Computed values

Pt$_{7}$ScGe$_{2}$ [No. 139] was studied in r2SCAN, where its unscreened free-electron (Drude) plasma energy equals 4.07 eV, its lowest bare plasma energy over all polarisations equals 3.52 eV, its position of the lowest plasmon resonance equals 19.41 eV, its solar absorptivity of the opaque material equals 42 %, its VLT (10 nm film) equals 15 % and its bandwidth of hyperbolic dispersion equals 0.00 eV. CuTiLa$_{2}$As$_{2}$O$_{2}$ [No. 115] was studied in r2SCAN, where its number of 3d electrons per copper atom in filled states equals 9.7, its centre of gravity of the occupied Cu 3d states with respect to the Fermi energy equals -3.57 eV, its number of 4s electrons per arsenic atom in filled states equals 1.6, its centre of gravity of the occupied As 4s states with respect to the Fermi energy equals -11.63 eV, its number of 4p electrons per arsenic atom in filled states equals 4.0 and its centre of gravity of the occupied As 4p states with respect to the Fermi energy equals -3.53 eV. Within r2SCAN with HSE06 band edges, F$_{\mathrm{O}}$ in VK$_{3}$O$_{3}$S [No. 11] (at (0.69, 0.25, 0.52) on a 2e lattice site) is found to have a PL FWHM (300 K, hole capture, initial charge 0) of 0.61 eV. Within HSE06, In on Hf's site next to Sc on Hf's site in monoclinic HfO2 [P21/c] is found to have an association energy for E$_{F}$ at midgap (> 0 is attractive) of -0.17 eV, an association energy for E$_{F}$ at the CBM (> 0 is attractive) of -0.17 eV and an association energy for neutral pair from neutral constituents (> 0 is attractive) of 0.20 eV. Within r2SCAN, La3RhC4 [C2/m] is found to have an unscreened free-electron (Drude) plasma energy of 2.16 eV, a lowest bare plasma energy over all polarisations of 1.84 eV, a position of the lowest plasmon resonance of 12.99 eV, a −Re(ε)/Im(ε) at a wavelength of 633 nm of 0.29, a solar absorptivity of the opaque material of 49 % and a VLT (10 nm film) of 46 %. In$_{2}$Co$_{3}$O$_{8}$ [No. 12] was studied in r2SCAN+rVV10, where its volume per atom equals 10 Å³ per atom. Within PET-MAD-S 1.6 (machine-learned potential), ZnLiRbS$_{2}$ [No. 119] is found to have a formation enthalpy of -1.4 eV/atom. Within r2SCAN+U, CaPuP$_{2}$O$_{8}$ [No. 12] is found to have a nearest-neighbour bond length d(P–O) of 1.49 angstrom, a nearest-neighbour bond length d(Pu–O) of 2.22 angstrom and a nearest-neighbour bond length d(Ca–O) of 2.31 angstrom. Cu2AlBr8 [P-1] was studied in r2SCAN+rVV10, where its formation enthalpy equals -0.6 eV/atom. V$_{2}$MnNiO$_{7}$ [No. 5] was studied in r2SCAN+U, where its nearest-neighbour bond length d(V–O) equals 1.68 angstrom, its nearest-neighbour bond length d(Ni–O) equals 2.06 angstrom and its nearest-neighbour bond length d(Mn–O) equals 2.07 angstrom. Fe$_{5}$Mn$_{5}$Si$_{6}$ [No. 38] was studied in r2SCAN, where its shear modulus G equals 80 GPa. MnNi6Al [P4/mmm] was studied in r2SCAN (remark: metallic, and in good metals electrons carry most of the heat), where its Pugh's ductility index (B/G) equals 1.98, its longitudinal speed of sound equals 6.30 km s⁻¹, its transverse sound velocity equals 3.46 km s⁻¹, its v$_{m}$ equals 3.86 km s⁻¹, its Debye temp. equals 515 K and its minimum lattice thermal conductivity κ$_{min}$ equals 1.5 W/(m·K). Li$_{5}$SbO$_{5}$ [No. 12] was studied in r2SCAN, where its valence-band separation E$_{v1}$ − E$_{v2}$ equals 0.01 eV. Within r2SCAN+D4, C$_{6}$H$_{6}$In$_{2}$Br$_{2}$Se$_{4}$ [No. 2] (at 1 gigapascals) is found to have a volume per atom of 17 Å³ per atom. Within r2SCAN and HSE06, NaCuI$_{3}$O$_{9}$ [No. 2] is found to have a highest longitudinal-optic (LO) polar mode frequency of 848 cm^-1. BiAu$_{2}$Ca$_{2}$ [No. 65] was studied in r2SCAN+rVV10, where its C$_{44}$ equals 14.3 GPa, its C$_{55}$ equals 23.0 GPa and its C$_{66}$ equals 21.3 GPa. Within r2SCAN+U, BaCu2(TeO3)2Cl2 [P21] is found to have a Curie point temperature of 18 K, a T$_{ord}$ (mean field) of 41 K, a Curie–Weiss θ of -45 K and an energy width of the spin-wave spectrum of 21 meV. Ni$_{\mathrm{In}}$ in potassium tetrabromoindate [No. 52] was studied in r2SCAN+rVV10 with HSE06 band edges (remark: further charges may be stable), where its zero-phonon line for hole capture in charge state -1 equals 2.17 eV, its Franck-Condon shift d$_{FC}$ for capture of a hole by a center of charge -1 equals 0.80 eV, its average phonon energy for hole capture in charge state -1 equals 15 meV, its Huang–Rhys factor (lower bound) for hole capture in the -1 charge state equals 53.2 and its PL peak position for radiative hole capture by the -1 charge state equals 1.37 eV. Within r2SCAN, Pt$_{2}$Nb [No. 71] (+2% uniaxial deformation along [010]) is found to have a volume per atom of 16 Å³ per atom. In the lab, unstrained Pt2Nb (Immm) shows a volume of 15.60 Å³/atom (diffraction). TcScCa$_{2}$O$_{6}$ [No. 14] was studied in r2SCAN, where its magnetization equals 0.20 T and its spin polarization at the Fermi level equals 100 %. Within r2SCAN+rVV10 with HSE06 band edges, tetragonal Ba$_{4}$As$_{2}$O (001) on top of orthorhombic AlInN$_{2}$ (110) [wurtzite (10-10)], lattice match 3 is found to have a VBO (Ba$_{4}$As$_{2}$O relative to AlInN$_{2}$) of 1.29 eV and a CBO (Ba$_{4}$As$_{2}$O relative to AlInN$_{2}$) of -0.0904 eV. Ta2PdNiSi4 [Pm] was studied in r2SCAN, where its mean bond length between the Ta site and its 12 nearest neighbours equals 2.823 angstrom. Within GW (G0W0 from r2SCAN), gamma-bismuth triborate is found to have a theoretical band gap of 5.8 eV. When BiB3O6 (C2) is measured, the band gap is 4.55 eV (single crystal). Within r2SCAN+rVV10, C$_{8}$H$_{14}$O$_{10}$S$_{2}$ [No. 4] is found to have a nearest-neighbour bond length d(H–O) of 0.97 angstrom, a nearest-neighbour bond length d(C–H) of 1.09 angstrom, a nearest-neighbour bond length d(C–O) of 1.21 angstrom and a nearest-neighbour bond length d(O–S) of 1.43 angstrom.